Simulation summary

r2SCAN run on TbB3O6 (C2/c) (remark: has imaginary modes) finished: most negative phonon frequency = -21 cm^-1, maximum phonon wavenumber = 1583 cm^-1, highest zone-centre LO frequency = 1583 cm^-1
r2SCAN+rVV10 run on barium palladium phosphide Ba₄PdP₂ (I4̄2d, No. 122), for T = 600 K finished: median free path of the heat carriers = 11 nm, median phonon group velocity (heat-carrying modes) = 1.6 km/s, median lifetime of heat-carrying phonons = 6.1 ps
r2SCAN run on thulium rhodium carbide TmRh₃C (Pm3̄m, No. 221) (remark: metallic, and in good metals electrons carry most of the heat) finished: B/G ratio = 2.52, longitudinal acoustic velocity = 5.40 km/s, vt = 2.75 km/s, average sound speed v_avg = 3.08 km/s, Debye characteristic temperature = 381 K, minimal lattice thermal conductivity (k_min) = 1.0 W m⁻¹ K⁻¹
r2SCAN run on intermetallic Ti₅Ta (Amm2, No. 38) finished: near-Fermi-level density of states (DOS, window half-width ≈ 0.2 eV) = 1.255 states/eV per atom
WC run on intermetallic CoPdAg₂In (P3m1, No. 156) finished: magnetization M = 0.4 μ_B/atom
r2SCAN run on NaSi₂N₃(010) surface (Cmc2₁, No. 36) finished: surface energy = 1.9 J m-2
r2SCAN+rVV10 with HSE06 band edges run on Nb(110) on HfO2(111) (baddeleyite structure) finished: Schottky barrier height for electrons = 1.47 eV
r2SCAN with spin–orbit coupling run on MgHg2Te3 (Cc) (remark: The undoped crystal's own electrons and holes change the coefficient by 10 μV/K or more up to 10¹⁸ per cm³ at 600 K and up to 10¹⁹ at 900 K, and the second set's often at heavier doping and lower temperature too. Those values, of which some even have their sign reversed, hang on the gap, and on giving electrons and holes the same relaxation time. r2SCAN usually makes a gap too narrow. HSE06 gives these bands a gap of 0.77 eV) finished: thermopower S at room temperature (undoped, direction of third-highest electrical conductivity) = -603 uV/K, thermopower S at 600 K (undoped, direction of third-highest electrical conductivity) = -289 uV/K, thermopower S at 900 K (undoped, direction of third-highest electrical conductivity) = -190 uV/K
r2SCAN+rVV10 run on barium rhodium bismuth antimonide BaRhBiSb (Cmcm, No. 63) finished: 5p-projected electron count per Ba site in the occupied bands = 6.0, occupied Ba 5p band centre relative to EF = -13.70 eV, 4d-projected electron count per Rh site in the occupied bands = 8.6, occupied Rh 4d band centre relative to EF = -2.21 eV, 6s-projected electron count per Bi site in the occupied bands = 1.8, occupied Bi 6s band centre relative to EF = -11.14 eV
r2SCAN with spin–orbit coupling run on rocksalt SnSe (Fm3̄m, No. 225), electrons in the conduction band (remark: The undoped crystal's own electrons and holes change the coefficient by 10 μV/K or more up to 10¹⁸ per cm³ at 300 K, up to 10¹⁹ at 600 K and up to 10²⁰ at 900 K, and the second set's often at heavier doping and lower temperature too. Those values hang on the gap, and on giving electrons and holes the same relaxation time. r2SCAN usually makes a gap too narrow. HSE06 gives these bands a gap of 0.20 eV) finished: max. power factor/τ (Seebeck magnitude ≥ 100 μV/K, T = 900 K) = 91 ×10¹⁰ W/(m K² s)
SevenNet-l3i5+D3(BJ) (machine-learned potential) run on strontium aluminum niobium oxide Sr₂AlNbO₆ (P4/mmm, No. 123) finished: mean atomic volume = 12 Å³/atom
rev-vdW-DF2 run on intermetallic Ti₃Cu₄ (I4/mmm, No. 139) finished: near-Fermi-level density of states (DOS, window half-width ≈ 0.2 eV) = 0.537 states/eV per atom, spin polarisation of the electronic states near the Fermi level = 0.10 %, maximum local spin moment = 0.300 μ_B [measured: ordered moment 0.17 μB (single crystal, for Ti, 5 K, single-crystal neutron diffraction)]
r2SCAN+U+rVV10 run on alpha-VO₅S (P4/n, No. 85), for T = 300 K finished: median heat-carrier speed in the most thermally conductive direction = 2.9 km/s, κ-weighted median phonon lifetime for transport along the most conductive direction = 8.7 ps
r2SCAN run on SrCa4Al5Sn (P-6m2) finished: N_4d(EF) of Sr in states/(eV·Sr atom) = 0.24, N_3d(EF) of Ca in states/(eV·Ca atom) = 0.31, N_3p(EF) of Al in states/(eV·Al atom) = 0.33, N_5s(EF) of Sn in states/(eV·Sn atom) = 0.017, N_5p(EF) of Sn in states/(eV·Sn atom) = 0.45
r2SCAN run on intermetallic SrYRh₂Zn (Imm2, No. 44) finished: elastic tensor component C11 = 138 GPa, elastic tensor component C12 = 91.5 GPa, elastic tensor component C13 = 62.5 GPa, elastic tensor component C22 = 145 GPa, elastic tensor component C23 = 44.7 GPa, elastic tensor component C33 = 121 GPa
r2SCAN run on AgZn3InS5 (P1) (remark: signs depend on the cell's orientation) finished: SHG coefficient d23 = 0.35 pm/V, SHG coefficient d22 = 0.33 pm/V, SHG coefficient d14 = 0.10 pm/V, SHG coefficient d16 = 0.08 pm/V